First-principles data

Task: estimate the r2SCAN result for Ba<sub>4</sub>Pd<sub>2</sub>PtO<sub>10</sub> [P2<sub>1</sub>/c].
Answer: convex hull distance ΔE<sub>hull</sub> 11 meV/atom, energy of cohesion 4.79 eV per atom, density ρ 7.14 g/cm3 and formation enthalpy with spin-orbit coupling -1.830 eV per atom

Q: What does r2SCAN give for NaZn(CO<sub>3</sub>)(OH) [Pc]?
A: The largest thickness-shear coupling k² is 10.9 %, the maximum e<sub>31</sub>,f of a clamped film is 0.78 C m⁻² and the largest energy harvesting figure of merit e<sub>31</sub>,f²/ε is 6.8 GPa.

Task: estimate the r2SCAN result for Nb<sub>4</sub>Mn<sub>3</sub>Ru [Pmmm].
Answer: R(450 nm) 61 %, R(550 nm) 63 %, R(633 nm) 61 % and R(650 nm) 61 %

Q: What does r2SCANh give for monoclinic chromium(III) chloride?
A: The a is 6.008 Å, the b-axis lattice constant is 10.402 Å, the lattice constant c is 6.329 Å and the lattice angle β is 107.74 °.
In the lab, CrCl3 (C2/m) shows a = 5.958, b = 10.333, c = 6.11 Å (powder X-ray diffraction with Si standard, on the paper's own axes).